MnCN$_2$ [No. 166] by r²SCAN → bulk modulus 103 GPa
CaCuZn4 [Pmma] by r²SCAN → volume 17.0 Å³/atom
Zr$_5$Mo [No. 123] by r²SCAN → states at the Fermi level 1.50 per eV per atom
Gd$_2$LuSbO$_7$ [No. 74] by r²SCAN → mean Bader charge (Gd) 2.20 e, mean Bader charge (Lu) 2.21 e, mean Bader charge (Sb) 3.08 e, mean Bader charge (O) -1.39 e
Zr2CO [C2/c] by r²SCAN → colour CIELAB (L*) 85, colour CIELAB (a*) -3, colour CIELAB (b*) 22, colour CIELAB (C*) 22
BaSrSn [No. 62] by r²SCAN → calculated least direct gap 0.51 eV, calculated band gap with spin-orbit coupling 0.31 eV
C$_{16}$H$_{15}$N$_3$O$_6$ [No. 1] by r2SCAN+rVV10 → electron density of states mass 9.6 m_e, effective density of conduction states at 300 K 7.5e+20 per cm³, distance to the next conduction band 0.31 eV, hole mass 17 m_e, hole density of states mass 9.9 m_e, effective density of valence states at 300 K 7.8e+20 per cm³
Cu$_3$Ge [No. 139] by r²SCAN → states at the Fermi level per eV per atom of its element (Cu 3d) 0.097, states at the Fermi level per eV per atom of its element (Ge 4s) 0.076, states at the Fermi level per eV per atom of its element (Ge 4p) 0.46
SrLaCuS$_3$ [No. 63] by optB88-vdW → calculated smallest direct gap 1.615 eV; vs observed: SrLaCuS3 (alloy, Pnma): band gap = 1.86 eV (diffuse reflectance)
In$_4$GaS$_6$ [No. 9] by r2SCAN+rVV10 → electrons per atom (filled shells, In 5s) 1.2, band centre from the Fermi level (filled shells, In 5s) -5.71 eV, electrons per atom (filled shells, In 5p) 1.4, electrons per atom (filled shells, Ga 4s) 0.9, band centre from the Fermi level (filled shells, Ga 4s) -9.09 eV, electrons per atom (filled shells, Ga 4p) 1.7
Mo(110) on CaMoO4(001) (scheelite structure) by r2SCAN+rVV10 with HSE06 band edges → electron barrier 0.559 eV
Pna21 BeSiN2(100) on C2/c SrGa4O7(100) by r2SCAN+rVV10 with HSE06 band edges → valence offset (film less substrate) -0.62 eV, conduction offset (film less substrate) 1.51 eV